Simulation summary

CdSnBi₂ [Fm3̄m] / PET-MAD-S 1.6 (machine-learned potential) (remark: without LO-TO splitting) / highest phonon wavenumber at q = 0 (without LO–TO splitting): 76 cm^-1
PdNi₂Sn₄ [R3̄m], under 16 GPa pressure / r²SCAN (remark: without LO-TO splitting) / highest phonon wavenumber at q = 0 (without LO–TO splitting): 270 cm^-1
HfRhPtAl [I-4m2] / PET-OMat-S (machine-learned potential) (remark: without LO-TO splitting) / highest phonon wavenumber at q = 0 (without LO–TO splitting): 279 cm^-1
PbSnO₃ [R3̄] / GGA-PBEsol (remark: without LO-TO splitting) / highest phonon wavenumber at q = 0 (without LO–TO splitting): 607 cm^-1
Tl3Ga9O2S13 [P-6] / r²SCAN (remark: without LO-TO splitting) / highest phonon wavenumber at q = 0 (without LO–TO splitting): 611 cm^-1
CrON [C2/m] / r²SCAN (remark: without LO-TO splitting) / highest phonon wavenumber at q = 0 (without LO–TO splitting): 1150 cm^-1
Mg₃Zn₂S₅ [R3̄m] / r²SCAN (remark: without LO-TO splitting) / highest phonon wavenumber at q = 0 (without LO–TO splitting): 397 cm^-1
Al₂O₃ [C2/m] / r²SCAN (remark: without LO-TO splitting) / highest phonon wavenumber at q = 0 (without LO–TO splitting): 1170 cm^-1 [expt.: Al2O3 (corundum, R-3c): highest zone-centre phonon 751 cm⁻¹ (ceramic, Raman backscattering)]
MnPdN₂ [I4̄2d] / PET-OMat-S (machine-learned potential) (remark: without LO-TO splitting) / highest phonon wavenumber at q = 0 (without LO–TO splitting): 839 cm^-1
V2Ru3Zn [P4/mmm] / HSE06 (remark: without LO-TO splitting) / highest phonon wavenumber at q = 0 (without LO–TO splitting): 364 cm^-1
TiNbN [P4/nmm] / PET-OMat-S (machine-learned potential) (remark: without LO-TO splitting) / highest phonon wavenumber at q = 0 (without LO–TO splitting): 601 cm^-1
SbSiSe3 [R-3] / r2SCAN+rVV10 (remark: without LO-TO splitting) / highest phonon wavenumber at q = 0 (without LO–TO splitting): 542 cm^-1
Au₅Zn₂ [C2/c] / SevenNet-0 (machine-learned potential) (remark: without LO-TO splitting) / highest phonon wavenumber at q = 0 (without LO–TO splitting): 159 cm^-1
Ca₂SnVO₆ [P2₁/c] / r2SCAN+U (remark: without LO-TO splitting) / highest phonon wavenumber at q = 0 (without LO–TO splitting): 759 cm^-1
BaSn₂IF₅ [Pmma] / r2SCAN+rVV10 (remark: has imaginary modes; without LO-TO splitting) / highest phonon wavenumber at q = 0 (without LO–TO splitting): 467 cm^-1
RuAsO4 [I41md] / PBEsol+U (remark: without LO-TO splitting) / highest phonon wavenumber at q = 0 (without LO–TO splitting): 821 cm^-1
SrYPt₂Zn₂ [P3̄m1] / BEEF-vdW (remark: without LO-TO splitting) / highest phonon wavenumber at q = 0 (without LO–TO splitting): 181 cm^-1
WAuNi₂ [I4̄m2] / GGA-PBEsol (remark: without LO-TO splitting) / highest phonon wavenumber at q = 0 (without LO–TO splitting): 250 cm^-1
Ba₂Ga₂TaNbO₁₀ [P1̄], +2.4% (001) biaxial strain / r²SCAN (remark: without LO-TO splitting) / highest phonon wavenumber at q = 0 (without LO–TO splitting): 877 cm^-1
Cd₂GeSiN₄ [I4̄2m] / PET-OMat-S (machine-learned potential) (remark: without LO-TO splitting) / highest phonon wavenumber at q = 0 (without LO–TO splitting): 722 cm^-1
CaMg₂Ag₂ [I4/mmm] / r²SCAN (remark: without LO-TO splitting) / highest phonon wavenumber at q = 0 (without LO–TO splitting): 276 cm^-1
calcite-type NiCO₃ / r2SCAN+U (remark: without LO-TO splitting) / highest phonon wavenumber at q = 0 (without LO–TO splitting): 1443 cm^-1
Sn₃Ge₅ [P4̄3m] / LDA (remark: without LO-TO splitting) / highest phonon wavenumber at q = 0 (without LO–TO splitting): 249 cm^-1
Be₂PbS₃ [P3̄m1] / PET-OMat-S (machine-learned potential) (remark: without LO-TO splitting) / highest phonon wavenumber at q = 0 (without LO–TO splitting): 424 cm^-1
Ca₂MnCrN₄ [Pmmn] / r²SCAN (remark: has imaginary modes; without LO-TO splitting) / highest phonon wavenumber at q = 0 (without LO–TO splitting): 850 cm^-1
Au₂AgZn [P4/mmm] / HSE06 (remark: without LO-TO splitting) / highest phonon wavenumber at q = 0 (without LO–TO splitting): 166 cm^-1
CoCu₈ [I4/mmm], constrained to the CoNi₈ lattice / EAM (force field) (remark: without LO-TO splitting) / highest phonon wavenumber at q = 0 (without LO–TO splitting): 282 cm^-1
IrTe6Cl3 [R-3c] / r2SCAN+rVV10 (remark: without LO-TO splitting) / highest phonon wavenumber at q = 0 (without LO–TO splitting): 191 cm^-1
GeHgSeTe [P6̄m2] / rVV10 (remark: without LO-TO splitting) / highest phonon wavenumber at q = 0 (without LO–TO splitting): 151 cm^-1
Ga₄P₂AsSb [P4̄2m] / GFN1-xTB (tight binding) (remark: without LO-TO splitting) / highest phonon wavenumber at q = 0 (without LO–TO splitting): 287 cm^-1
CV₂ [P3̄m1] / r²SCAN (remark: without LO-TO splitting) / highest phonon wavenumber at q = 0 (without LO–TO splitting): 684 cm^-1
RbAgS [P6₃/mmc] / PBEsol+D3(BJ) (remark: without LO-TO splitting) / highest phonon wavenumber at q = 0 (without LO–TO splitting): 239 cm^-1